| Crystal | Space group | Case | Functional | Remark | Result | measured |
|---|---|---|---|---|---|---|
| Cr(BF4)F | C2/c | - | r²SCAN+U | - | volume 13.7 Å³ per atom | - |
| BaAgBiS3 | P21/m | - | r2SCAN | doubtful | hole mass (harmonic mean over directions) 1.542 m_e | - |
| Ta4WMo | P4/mmm | - | r2SCAN | - | bulk modulus 228 GPa | - |
| In2O3 | C2/m | - | HSE06 | - | volume 12.2 Å³ per atom | In2O3 (R-3c): volume = 12.61 Å³/atom (diffraction) |
| Zr2N2Se | P6_3/mmc | Zr self-interstitial (Zr(i)), in the growth that favours it most | r²SCAN with HSE06 band edges | further charges may be stable | formation energy with Fermi level at valence band top (charge +4) 1.55 eV; formation energy with Fermi level at valence band top (charge +3) 1.99 eV; formation energy with Fermi level at valence band top (charge +2) 2.77 eV | - |
| La3Ru2Au | P4/mmm | - | r2SCAN | - | field gradient's asymmetry (Ru) 0.00 | - |
| Na4V2O7 | C2/m | - | r2SCAN | - | energy above hull 35 meV/atom; cohesive energy 4.96 eV/atom; density 2.79 g/cm³ | - |
| PtSn | Pnma | - | r2SCAN | - | volume 19.6 Å³ per atom | PtSn (P63/mmc): volume = 19.78 Å³/atom (diffraction) |
| YNiIn5 | P4/mmm | - | r2SCAN | - | calculated band gap 0.00 eV | - |
| ScNbPd2Sn2 | Pmn21 | at 300 K | r2SCAN | - | lattice thermal conductivity (a) 11 W/(m K); lattice thermal conductivity (b) 9.2 W/(m K); lattice thermal conductivity (c) 11 W/(m K) | - |
| CaZrPd6 | P4/mmm | - | r2SCAN | - | field gradient Vzz (Ca) 0.18 ×10²¹ V/m²; field gradient's asymmetry (Ca) 0.00; quadrupole coupling size (Ca) 0.175 MHz; highest NQR line (Ca) 0.037 MHz; field gradient Vzz (Zr) -0.47 ×10²¹ V/m²; field gradient's asymmetry (Zr) 0.00 | - |
| LaIrIn | Pnma | (210) surface | RPBE | - | adsorption energy of C by RPBE 2.84 eV | - |
| In2TeO6 | Pnnm | - | r2SCAN | - | field gradient Vzz (In) -2.83 ×10²¹ V/m²; field gradient's asymmetry (In) 0.52; quadrupole coupling size (In) 52.8 MHz; highest NQR line (In) 8.61 MHz; field gradient Vzz (Te) -9.20 ×10²¹ V/m²; field gradient's asymmetry (Te) 0.27 | - |
| Ba2Ag2CoO2Se2 | I4/mmm | (001) surface, top layer half a layer of Se, then 2 Ag, from the bulk band edges | HSE06 | - | surface ionization energy 6.52 eV | - |
| LiFeAs (lithium iron arsenide) | P4/nmm | - | r2SCAN | - | net moment 0.00 μB per atom | - |
| Tl2HgSiSe4 | I-42m | holes | r²SCAN + spin-orbit coupling | The undoped crystal's own electrons and holes change the coefficient by 10 μV/K or more up to 10¹⁸ per cm³ at 900 K, and the second set's often at heavier doping and lower temperature too. Those values hang on the gap, and on giving electrons and holes the same relaxation time. r2SCAN usually makes a gap too narrow. HSE06 gives these bands a gap of 1.10 eV | Seebeck coefficient at 300 K (doping 1e+18 per cm³) 503 μV/K; Seebeck coefficient at 300 K (doping 1e+19 per cm³) 306 μV/K; Seebeck coefficient at 300 K (doping 1e+20 per cm³) 122 μV/K; Seebeck coefficient at 300 K (doping 1e+21 per cm³) 33 μV/K | - |